{"formula": "TiPt2S2Se4", "sg": "P3m1", "case": "at 4 GPa", "xc": "optB88-vdW", "volume per atom [Å³ per atom]": 20}
{"formula": "Sc2AsSe", "sg": "R-3m", "xc": "DFT-PBEsol", "volume per atom [Å³ per atom]": 20}
{"formula": "BaPtSi", "sg": "P21/c", "xc": "DFT-r2SCAN", "volume per atom [Å³ per atom]": 26}
{"formula": "K6H2ClF3", "sg": "C2/m", "xc": "DFT-r2SCAN", "volume per atom [Å³ per atom]": 22}
{"formula": "hafnium triselenide (HfSe3)", "sg": "P21/m", "case": "+1.5% uniaxial deformation along [010]", "xc": "rev-vdW-DF2", "volume per atom [Å³ per atom]": 24}
{"formula": "Cs2YMg3F12", "sg": "R-3m", "xc": "DFT-r2SCAN", "volume per atom [Å³ per atom]": 17}
{"formula": "magnesium triflate (MgC2S2O6F6)", "sg": "R-3", "xc": "r²SCAN+rVV10", "volume per atom [Å³ per atom]": 13}
{"formula": "Co15Ni2Pd", "sg": "P-31m", "xc": "DFT-r2SCAN", "volume per atom [Å³ per atom]": 11}
{"formula": "zinc chloride (ZnCl2)", "sg": "I-42d", "measured": "ZnCl2 (P21/c): volume = 25.10 Å³/atom (diffraction)", "xc": "r²SCAN+rVV10", "volume per atom [Å³ per atom]": 24}
{"formula": "L21 TiRu2Ge", "xc": "DFT-PBEsol", "volume per atom [Å³ per atom]": 14}
{"formula": "PtPb3Bi intermetallic", "sg": "P42/mnm", "xc": "r²SCAN+rVV10", "volume per atom [Å³ per atom]": 27}
{"formula": "ScLaAgCu intermetallic", "sg": "F-43m", "xc": "PET-OMat-S (machine-learned potential)", "volume per atom [Å³ per atom]": 23}
{"formula": "Bi2SiO5", "sg": "Cmc21", "xc": "optB88-vdW", "volume per atom [Å³ per atom]": 14}
{"formula": "ditellurium iodide (Te2I)", "sg": "Pnma", "measured": "volume = 35.98 Å³/atom (diffraction)", "xc": "r²SCAN+rVV10", "volume per atom [Å³ per atom]": 37}
{"formula": "HfxMo1−xO2 (x = 0.75)", "sg": "P21/c", "case": "substitutionally disordered alloy", "xc": "DFT-r2SCAN", "volume per atom [Å³ per atom]": 11}
{"formula": "ThCr2Si2-type BaCo2As2", "sg": "I4/mmm", "xc": "DFT-r2SCAN", "volume per atom [Å³ per atom]": 20}